Simulation summary

Mo5Sn (No. 10) was studied in DFT (PBEsol), where its volume per atom equals 16.0 Å³ per atom.
Within r2SCAN meta-GGA, Mn22RuB6 (No. 8) is found to have a volume per atom of 11.3 Å³ per atom.
Within HSE06 hybrid DFT, NiAs-type IrSn is found to have a volume per atom of 19.3 Å³ per atom. Measurements on it find a volume of 19.05 Å³/atom (diffraction).
Within r2SCAN meta-GGA, LiPSeS2 (No. 12) is found to have a volume per atom of 22.0 Å³ per atom.
Within MACE-MPA-0 (machine-learned potential), Fe7Pd (No. 47) is found to have a volume per atom of 12.4 Å³ per atom.
Within r2SCAN+rVV10, SmYBr3 (C2/m) is found to have a volume per atom of 30.2 Å³ per atom.
Within r2SCAN meta-GGA, La3ZnN3 (No. 123) is found to have a volume per atom of 18.2 Å³ per atom.
Within MACE-MPA-0 (machine-learned potential), gamma-silicon nitride (No. 227) (+1% biaxial strain in the (111) plane) is found to have a volume per atom of 8.7 Å³ per atom. Experiment gives unstrained Si3N4 (P63/m) a volume of 10.40 Å³/atom (295 K, diffraction).
Tl4GeSe4 (No. 15) was studied in r2SCAN+rVV10, where its volume per atom equals 29.2 Å³ per atom.
Within r2SCAN meta-GGA, Ir3Zn7 (No. 12) is found to have a volume per atom of 13.6 Å³ per atom.
ScInSe3 (No. 22) was studied in r2SCAN+rVV10, where its volume per atom equals 24.9 Å³ per atom.
Within r2SCAN meta-GGA, Sr5In (No. 65) is found to have a volume per atom of 45.3 Å³ per atom.
Within r2SCAN meta-GGA, SrPd4CuIn2 (No. 166) is found to have a volume per atom of 19.4 Å³ per atom.
Within MACE-MPA-0 (machine-learned potential), Ba2YZrO6 (No. 12) (-1.2% biaxial strain in the (001) plane) is found to have a volume per atom of 16.2 Å³ per atom.
Cd2Hg2Se3Te (P3m1) was studied in N12-SX, where its volume per atom equals 30.7 Å³ per atom.
Within HSE06+D3, rock-salt MgS (Fm-3m) is found to have a volume per atom of 16.7 Å³ per atom. In experiments on it, the volume is 17.61 Å³/atom (diffraction).
Ca2SbBr (No. 166) was studied in mBEEF, where its volume per atom equals 33.2 Å³ per atom.
NiB (nickel monoboride) (No. 141) was studied in TM, where its volume per atom equals 7.9 Å³ per atom. Measurements on NiB (Cmcm) find a volume of 8.02 Å³/atom (diffraction).
Within rVV10, CO2 (R-3m) (remark: doubtful: two programs disagree under rVV10) is found to have a volume per atom of 13.7 Å³ per atom. In the lab, CO2 (Pa-3) shows a volume of 14.82 Å³/atom (150 K, diffraction).
Within non-SCC DFTB (tight binding), SiO2 (silica) (No. 5) is found to have a volume per atom of 16.2 Å³ per atom. Experimentally, SiO2 (P3221) has a volume of 12.55 Å³/atom (diffraction).
In2GaP2Sb (No. 8) was studied in SevenNet-l3i5 (machine-learned potential), where its volume per atom equals 27.4 Å³ per atom.
Within r2SCAN meta-GGA, VFeGa (No. 107) is found to have a volume per atom of 12.9 Å³ per atom.
Within HSE06 hybrid DFT, Cu2HgSnSe2S2 (No. 5) is found to have a volume per atom of 23.2 Å³ per atom.
Within HISS, KLiMg3O4 (No. 8) is found to have a volume per atom of 12.2 Å³ per atom.